DFT results

[r²SCAN with spin–orbit coupling] Li3Mg2TaO6 (space group C2/m): r²SCAN energy gap with spin-orbit interaction = 4.84 eV
[r²SCAN with spin–orbit coupling] TlSbSeS (space group P-1): r²SCAN energy gap with spin-orbit interaction = 0.93 eV
[r²SCAN with spin–orbit coupling] BaYF5 (space group C2/c): r²SCAN energy gap with spin-orbit interaction = 7.18 eV
[r²SCAN with spin–orbit coupling] InTlBrCl (space group R3m): r²SCAN energy gap with spin-orbit interaction = 1.70 eV
[r²SCAN with spin–orbit coupling] thallium cadmium indium chloride (TlCd2InCl8) (space group C2/m): r²SCAN energy gap with spin-orbit interaction = 2.97 eV
[r²SCAN with spin–orbit coupling] CaTlSBr (space group R3m): r²SCAN energy gap with spin-orbit interaction = 2.52 eV
[r²SCAN with spin–orbit coupling] C5H11F3N2 (space group P-1): r²SCAN energy gap with spin-orbit interaction = 4.96 eV
[r²SCAN with spin–orbit coupling] thallium titanium oxide (Tl2TiO3) (space group Pnma): r²SCAN energy gap with spin-orbit interaction = 2.26 eV
[r²SCAN with spin–orbit coupling] ReTeSCl4 (space group I-4): r²SCAN energy gap with spin-orbit interaction = 2.39 eV
[r²SCAN with spin–orbit coupling] rubidium lithium beryllium bromide (RbLiBeBr4) (space group P21/m): r²SCAN energy gap with spin-orbit interaction = 4.87 eV
[r²SCAN with spin–orbit coupling] potassium lead indium bromide (K3PbIn3Br8) (space group R-3m): r²SCAN energy gap with spin-orbit interaction = 2.63 eV
[r²SCAN with spin–orbit coupling] HgSb2S4 (space group C2/m): r²SCAN energy gap with spin-orbit interaction = 1.34 eV
[r²SCAN with spin–orbit coupling] Sr3TeSe2 (space group P-3m1): r²SCAN energy gap with spin-orbit interaction = 1.93 eV
[r²SCAN with spin–orbit coupling] barium lead oxide (Ba4PbO5) (space group I4): r²SCAN energy gap with spin-orbit interaction = 2.71 eV
[r²SCAN with spin–orbit coupling] C16H13Cl2N3S (space group C2/c): r²SCAN energy gap with spin-orbit interaction = 1.96 eV
[r²SCAN with spin–orbit coupling] C16H28Cu4I4N4O2S2 (space group P-1): r²SCAN energy gap with spin-orbit interaction = 3.09 eV
[r²SCAN with spin–orbit coupling] rubidium zirconium oxide (Rb2Zr6O13) (space group C2/m): r²SCAN energy gap with spin-orbit interaction = 4.97 eV
[r²SCAN with spin–orbit coupling] calcium diselenite (space group C2/c): r²SCAN energy gap with spin-orbit interaction = 3.94 eV
[r²SCAN with spin–orbit coupling] BaP2TeS8 (space group R-3): r²SCAN energy gap with spin-orbit interaction = 1.31 eV
[r²SCAN with spin–orbit coupling] Rb2Mo2O7 (space group Ama2): r²SCAN energy gap with spin-orbit interaction = 3.75 eV
[r²SCAN with spin–orbit coupling] CsSbS6 (space group P21/c): r²SCAN energy gap with spin-orbit interaction = 1.81 eV; vs experimental value: band gap 2.25 eV (experimental gap quoted from McCarthy and Kanatzidis)
[r²SCAN with spin–orbit coupling] SrBi2B4O10 (space group P-1): r²SCAN energy gap with spin-orbit interaction = 3.59 eV
[r²SCAN with spin–orbit coupling] ordered Mg0.5Cd0.5Se (space group Pmc21): r²SCAN energy gap with spin-orbit interaction = 2.07 eV
[r²SCAN with spin–orbit coupling] strontium bismuth iodide (Sr3BiI3) (space group Pm-3m): r²SCAN energy gap with spin-orbit interaction = 1.07 eV
[r²SCAN with spin–orbit coupling] WRb3O3F3 (space group R3): r²SCAN energy gap with spin-orbit interaction = 4.93 eV
[r²SCAN with spin–orbit coupling] C8H6O2N2S4 (space group P-1): r²SCAN energy gap with spin-orbit interaction = 1.25 eV
[r²SCAN with spin–orbit coupling] Na3BP2 (space group P21/c): r²SCAN energy gap with spin-orbit interaction = 2.30 eV
[r²SCAN with spin–orbit coupling] lutetium bismuth oxide (LuBiO4) (space group I41/a): r²SCAN energy gap with spin-orbit interaction = 1.09 eV
[r²SCAN with spin–orbit coupling] KCO2N5 (space group P21/c): r²SCAN energy gap with spin-orbit interaction = 3.08 eV
[r²SCAN with spin–orbit coupling] RbKB2Br8 (space group R-3): r²SCAN energy gap with spin-orbit interaction = 5.13 eV
[r²SCAN with spin–orbit coupling] phosphorus oxynitride (space group Cc): r²SCAN energy gap with spin-orbit interaction = 5.33 eV
[r²SCAN with spin–orbit coupling] Cd3O2F2 (space group P21/c): r²SCAN energy gap with spin-orbit interaction = 1.34 eV